DFT results

* iron oxychloride [Pmmn], at the r2SCAN+U+rVV10 geometry: r2SCAN+DMFT at 600 K, paramagnetic calculated energy gap 3.3 eV; vs observed: band gap 1.9 eV
* Cu [R-3m], (10-11) surface, 10.8 Å film: DFT (LDA) calculated energy gap 0.0 eV; vs observed: bulk Cu (Fm-3m): band gap 0 eV (a metal, no gap)
* Pt<sub>2</sub>Cu [I4/mmm]: SCAN calculated energy gap 0.0 eV
* LiAu2Br5 [P1]: hybrid DFT (HSE06) calculated energy gap 1.2 eV
* Ba<sub>3</sub>Al<sub>2</sub>Sn<sub>2</sub> [Immm]: DFT (r2SCAN) calculated energy gap 0.0 eV
* In4N3P [P-43m]: r2SCANh (remark: doubtful: the run may have ended in a false, metastable or unconverged electronic or spin state) calculated energy gap 0.2 eV
* PdZn<sub>2</sub> [P4/mmm]: hybrid DFT (HSE06) calculated energy gap 0.0 eV
* Y<sub>4</sub>Te<sub>7</sub> [P-42m]: hybrid DFT (HSE06) calculated energy gap 0.0 eV
* Fe<sub>3</sub>(SO<sub>4</sub>)<sub>4</sub>·14H<sub>2</sub>O [P-1]: hybrid DFT (HSE06) calculated energy gap 0.3 eV
* MnAlZrO<sub>5</sub> [Cc]: r2SCAN+U calculated energy gap 1.0 eV
* Ga<sub>x</sub>Al<sub>1−x</sub>Sb (x = 0.622) [F-43m], statistically disordered mixed crystal: hybrid DFT (HSE06) calculated energy gap 1.3 eV
* CdPbAs<sub>2</sub> [P-4m2], lattice fixed to that of CdSnAs<sub>2</sub>: DFT (LDA) calculated energy gap 0.0 eV